| Crystal | Symmetry | System | Functional | Calculated electronic band gap [eV] | lab value |
|---|---|---|---|---|---|
| full-Heusler TiRu₂Sn | - | - | DFT-HSE06 | 0.69 | - |
| triclinic LiCa₂IBr₂ClF | P1 | - | DFT-HSE06 | 5.64 | - |
| Cd3Be3Se2Te4 | Cm | - | optPBE-vdW | 1.30 | - |
| TiSnO4 | I-4m2 | - | DFT-HSE06 | 3.96 | - |
| tetragonal Tl₂CdSnSe₄ | I4̄2m | structure relaxed with r2SCAN+rVV10 | DD-r2SCANH with spin-orbit coupling | 1.21 | band gap 1.39 eV (optical) |
| RbSb | P21/c | (010) surface, 17.9 Å film | DFT-r2SCAN | 0.00 | bulk RbSb (phase not stated): band gap 0.88 eV |
| VMnGa2 | F-43m | on the lattice of VMnAl2 | PBEsol+DMFT | 0.00 | - |
| cubic Be₄IrGa | F4̄3m | - | DFT-HSE06 | 0.73 | - |
| rhombohedral GaAl₄As₃Bi₂ | R3m | - | DFT-PBEsol | 0.00 | - |
| PdTe2 | Pnnm | on the lattice of NiTe2 | optB88-vdW | 0.00 | unstrained PdTe2 (P-3m1): band gap 0 eV (a metal, no gap) |
| rhombohedral ScTl₂InCl₆ | R3 | - | LC-ωPBE | 8.50 | - |
| tetragonal Sc₅Sn₂Bi | I4/mcm | - | DFT-r2SCAN | 0.00 | - |